With HSE06, we obtain for the point defect F_O in rhombohedral Na2LaO6I in R-3 (1 of 18 replaced) an energy of substitution of -1.0 eV.
With GGA-PBEsol, we obtain for YPO4 in I41/amd a lowest q = 0 optical phonon frequency ν_opt (minus sign if imaginary) of -707.0 cm^-1.
With r2SCAN+rVV10, we obtain for monoclinic BaAu2Bi2 in P21/m a total DOS at the Fermi energy calculated with SOC of 0.31 per eV per atom.
Calculations on tetragonal Y2MgRh4Ge3 in P-4m2 with r²SCAN yield an interband ε_2 at 0.5 eV of 61, an interband ε_2 at 0.75 eV of 39, an interband ε_2 at 1 eV of 34, an interband ε_2 at 1.25 eV of 25, an interband ε_2 at 1.5 eV of 18 and an interband ε_2 at 2 eV of 15.
Calculations on orthorhombic CaRu2O6 in Pnma with r²SCAN yield a V_zz at the Ca nucleus of 1.53 ×10²¹ V/m², an EFG asymmetry parameter η at the Ca site of 0.67, a magnitude of the Ca quadrupole coupling constant of 1.51 MHz, a highest-frequency Ca NQR line of 0.308 MHz, a V_zz at the Ru nucleus of -1.73 ×10²¹ V/m² and an EFG asymmetry parameter η at the Ru site of 0.33.
Calculations on La5Ru2Pt2 in Cmce with r²SCAN yield a n(La 5d) per atom summed over filled states of 2.1, a centroid of the occupied La 5d PDOS (E_F = 0) of -2.22 eV, a n(La 4f) per atom summed over filled states of 0.2, a centroid of the occupied La 4f PDOS (E_F = 0) of -1.68 eV, a n(Ru 4d) per atom summed over filled states of 7.5 and a centroid of the occupied Ru 4d PDOS (E_F = 0) of -1.59 eV.
With r²SCAN, we obtain for 15R-zinc sulfide a ∂P_a/∂T at constant strain at 300 K of 1.6 MPa/K, a ∂P_b/∂T at constant strain at 300 K of 1.6 MPa/K and a temperature derivative of thermal pressure in the c direction at 300 K of 1.6 MPa/K.
With r²SCAN, we obtain for Ca3Ru2Ga9 in Immm an incompressibility of 83 GPa.
When BN (F-43m) is measured, the shear modulus is 409 GPa (cubic, isotropic average), the Young's modulus is 909 GPa (cubic (c-BN)), the Poisson's ratio is 0.121 (cubic, 298 K, isotropic aggregate average from single-crystal elastic constants), the C11 is 820 GPa (cubic (c-BN)) and the C12 is 190 GPa. With revPBE, we obtain for cubic boron nitride (BN) in F-43m a polycrystalline shear modulus G of 373 GPa, an isotropic Young's modulus of 833 GPa, an isotropic Poisson ratio ν of 0.116, a second-order elastic constant C11 of 763 GPa, a second-order elastic constant C12 of 161 GPa and a second-order elastic constant C13 of 161 GPa.
With r2SCAN+D3(BJ), we obtain for an atomically thin sheet of monoclinic TaS5 in P21/m (2-layer-thick film) a cleavage energy E_cl of 0.3 J m⁻².
Calculations on monoclinic NaCo(SO4)2 in C2/m with r2SCAN+U yield a calculated VBM–CBM gap of 0.9 eV.
With r²SCAN, we obtain for monoclinic Ag4SiS4 in C2 (remark: signs depend on the cell's orientation) a d16 (SHG) of -54.6 pm/V, a d23 (SHG) of 48.3 pm/V, a d22 (SHG) of -12.4 pm/V and a d14 (SHG) of 12.3 pm/V.
With r²SCAN, we obtain for rhombohedral ScCu8In3 in R3m a n(Sc 3d) per atom summed over filled states of 1.9, a centroid of the occupied Sc 3d PDOS (E_F = 0) of -2.36 eV, a n(Cu 3d) per atom summed over filled states of 9.7, a centroid of the occupied Cu 3d PDOS (E_F = 0) of -3.13 eV, a n(In 5s) per atom summed over filled states of 1.2 and a centroid of the occupied In 5s PDOS (E_F = 0) of -6.00 eV.
With r2SCAN+rVV10, we obtain for rhombohedral NiPtTe2 in R3m a worst-axis resistivity scaling figure of merit ρ_0 × λ of 18.7 ×10⁻¹⁶ Ω m².
Calculations on Rb3PaTe4 in Cmmm with r2SCAN+rVV10 yield an energy offset between the first and second valence bands of 0.22 eV.
Calculations on vuorelainenite (MnV2O4) with optB86b-vdW yield a second-order elastic constant C33 of 226 GPa, a second-order elastic constant C44 of 44.1 GPa and a second-order elastic constant C66 of 44.1 GPa.